| Formula | Symmetry | System | Functional | Remark | Result | measured |
|---|---|---|---|---|---|---|
| RuSiO5 | P21 | - | r2SCAN+rVV10 | - | maximum local magnetic moment 1.08 μ_B; saturation magnetic polarisation J_s 0.00 T; abs(P(E_F)) 0.00 %; lowest energy among non-FM spin configurations, referenced to FM -198 meV per magnetic atom | - |
| ThCr2Si2-type SrRh₂As₂ | - | +3.6% uniaxial strain along [001] | rev-vdW-DF2 | - | computed band gap 0.00 eV | - |
| MnFeZn₄ | P4/mmm | - | r²SCAN | - | net spin moment 1.08 μB/atom | - |
| Ba2GeAs2 | P21/c | - | r²SCAN | - | strong-absorption edge at α = 10 × 10⁴ cm⁻¹ 1.433 eV; reflectance at 589 nm 37.04 %; refractive index at 589 nm 3.547; absorption index k at 589 nm 1.363; refractive index at 193 nm 1.405; absorption index k at 193 nm 2.015 | - |
| N-terminated Ti₃AlN (001) with a TiAl (101) overlayer | - | - | r2SCAN+rVV10 | - | W_sep 3.04 J/m²; adhesion energy W_ad (capped at twice the metal's surface energy) 3.04 J/m²; contact angle 61 °; film–substrate separation 2.04 Å | - |
| 15R-ZnS | - | - | HSE | - | net spin moment 0.00 μB/atom | - |
| PtH₂I₆ | C2/c | - | r2SCAN+rVV10 | - | average partial charge on platinum by Bader partitioning 0.09 e; average partial charge on hydrogen by Bader partitioning -0.03 e; average partial charge on iodine by Bader partitioning -0.01 e | - |
| Ag₀.₃₆₇Cu₀.₆₃₃AlO₂ | R-3m | substitutionally disordered alloy | HSE | - | computed band gap 3.12 eV | - |
| SrYCoO₄ | Aem2 | - | r2SCAN+U | - | NN Co–O separation 1.88 Å; NN Y–O separation 2.26 Å; NN Sr–O separation 2.36 Å | - |
| La2Cr4SiGe3C2 | I4mm | - | r²SCAN | - | D_calc 6.713 g/cm^3; mean nearest-neighbour (NN) spacing 2.335 Å; unit-cell edge length a 5.723 Å; cell parameter along the c axis 11.42 Å; mean interatomic distance between silicon and its 14 nearest neighbouring atoms 2.951 Å; mean interatomic distance between germanium and its 14 nearest neighbouring atoms 2.973 Å | - |
| BeGeN₂ | Pna2₁ | - | r²SCAN | - | square of the largest thickness-shear coupling factor k 0.2 %; thin-film piezo coefficient e31f (max.) 0.24 C/m2; highest figure of merit for piezoelectric energy harvesting 0.7 GPa | - |
| VCu₅Al₂ | Pmmm | neutral point defect Va_Al (site 2 of 2), 32-atom cell, from the pure elements | PET-OMat-S (machine-learned potential) | - | defect formation enthalpy ΔH_f 2.09 eV | - |
| MgCo₂NiC | P4/mmm | - | r²SCAN | - | optical reflectivity R at 450 nm 45 %; optical reflectivity R at 550 nm 53 %; optical reflectivity R at 633 nm 57 %; optical reflectivity R at 650 nm 58 % | - |
| NaRhSe₂ | R-3m | - | r²SCAN | - | computed band gap 0.90 eV | - |
| leningradite PbCu₃V₂O₈Cl₂ | - | - | r²SCAN | - | ratio of bulk to shear moduli (K/G) 2.48; longitudinal speed of sound 5.32 km s⁻¹; speed of sound (transverse waves) 2.73 km s⁻¹; mean sound velocity v_m 3.05 km s⁻¹; Θ_D 373 K; minimum lattice thermal conductivity κ_min 1.0 W/(m·K) | - |
| Rb3Hg2NiCl9 | P-3m1 | - | r2SCAN+U+rVV10 | - | occupation n_3p per Cl atom 5.7; normalized first moment of the occupied Cl 3p projected density of states about the VBM -1.91 eV | - |
| Rb₂PbCr₂O₈ | R-3m | hole carriers | HSE06 + spin-orbit coupling | The holes are so heavy that they may hop rather than move in bands, which the calculation assumes | Seebeck coefficient at 900 K and a carrier concentration of 1e+18 cm⁻³ 825 μV/K; Seebeck coefficient at 900 K and a carrier concentration of 1e+19 cm⁻³ 626 μV/K; Seebeck coefficient at 900 K and a carrier concentration of 1e+20 cm⁻³ 428 μV/K; Seebeck coefficient at 900 K and a carrier concentration of 1e+21 cm⁻³ 225 μV/K | - |
| MgZrIrIn | F-43m | +3% uniaxial strain along [110], other dimensions held | GGA-PBEsol | - | lowest optical phonon frequency at Γ (imaginary shown as negative) 111.1 cm^-1 | - |
| monazite-type BiPO₄ | - | point defect F_O, site 4e at 0.41 0.2 0.12 | DD-RSH-CAM | - | (-/+) thermodynamic transition level above the valence band edge 5.26 eV; (-/+) thermodynamic transition level below the conduction band edge 1.23 eV | - |
| amorphous La62Si23Hf9Al6 oxide | - | - | r2SCAN+rVV10 | a learned potential made the glass | harmonic c_V at 500 K 0.432 J/g·K; harmonic c_V at 600 K 0.447 J/g·K | - |
| pyrochlore Cd₂Ta₂O₇ | - | - | r²SCAN | - | mean atomic volume 12.8 Å³ per atom | volume = 12.71 Å³/atom (diffraction) |
| Al₃InSe₄ | Pm-3m | +0.8% uniaxial strain along [110] | r²SCAN | - | lowest optical phonon frequency at Γ (imaginary shown as negative) 15.06 cm^-1 | - |
| PtO₂ | P6₃mc | vanadium incorporated on the Pt sublattice | HSE | - | (0/+) thermodynamic transition level above the valence band edge 0.19 eV; (0/+) thermodynamic transition level below the conduction band edge 2.85 eV; (-/0) thermodynamic transition level above the valence band edge 1.64 eV; (-/0) thermodynamic transition level below the conduction band edge 1.41 eV | - |
| TiTa₃Nb (100) surface | C2/m | outermost layer TaNb, subsurface TiTa | r²SCAN | - | outward shift δz of outer Nb atoms with respect to mid-slab -0.12 Å; outward shift δz of outer Ta atoms with respect to mid-slab -0.24 Å | - |